First-principles data

Task: estimate the r²SCAN+rVV10 result for RbPuGeS3 (space group P2_1/m, #11).
Answer: volume 28.7 Å³ per atom

Task: estimate the revPBE+D3 result for BaGa4Se7 (space group Pc, #7).
Answer: volume 25.7 Å³ per atom
Measurements on it find a volume of 26.01 Å³/atom (93 K, diffraction).

Task: estimate the PBEsol result for La8Mg (space group I4/mmm, #139).
Answer: volume 32.8 Å³ per atom

Task: estimate the r2SCAN result for BePb3S2Se2 (space group R3m, #160).
Answer: volume 29.9 Å³ per atom

Q: What does r²SCAN+U give for Ag2CoF4 (space group Pbca, #61)?
A: The volume is 13.6 Å³ per atom.

Task: estimate the r2SCAN result for NbV8W3 (space group P3m1, #156).
Answer: volume 14.3 Å³ per atom

Task: estimate the PBEsol result for Ca5Cd (space group C2/m, #12).
Answer: volume 36.0 Å³ per atom

Q: What does r²SCAN+U give for CsTiP2O7 (space group P21/c)?
A: The volume is 14.7 Å³ per atom.
As measured, it has a volume of 14.48 Å³/atom (153 K, diffraction).

Q: What does r²SCAN+rVV10 give for LaUSe4 (space group C2/m, #12)?
A: The volume is 31.2 Å³ per atom.

Q: What does HSEsol give for TlMg11Se8S4 (space group P1, #1)?
A: The volume is 25.2 Å³ per atom.

Task: estimate the r2SCAN result for CrFeNi2 (space group P4/mmm).
Answer: volume 11.4 Å³ per atom

Q: What does HSE06+D3 give for HfZrTiSe6 (space group Cm, #8) (uniaxial [100] strain of -1%)?
A: The volume is 24.4 Å³ per atom.